DFT results

α-BiB3O6 | DFT (r2SCAN) | electronic part of the relative permittivity (εel) 3.31 | ionic contribution to the dielectric constant 5.25 | n 1.82 | optical anisotropy Δn 0.166 | reflectance in the transparent region below the gap 0.084 | electronic polarizability αe 11.8 Å³ per formula unit [lab value: electronic permittivity = 3.3 (monoclinic, single crystal, along c, 300 K, polarized IR reflectivity), refractive index = 1.9518 (at 589 nm, greatest principal value)]
trigonal SrRhRuO6 [P312, No. 149] | hybrid DFT (HSE06) | electronic part of the relative permittivity (εel) 9.53 | n 3.09 | optical anisotropy Δn 1.658 | reflectance in the transparent region below the gap 0.261 | electronic polarizability αe 21.8 Å³ per formula unit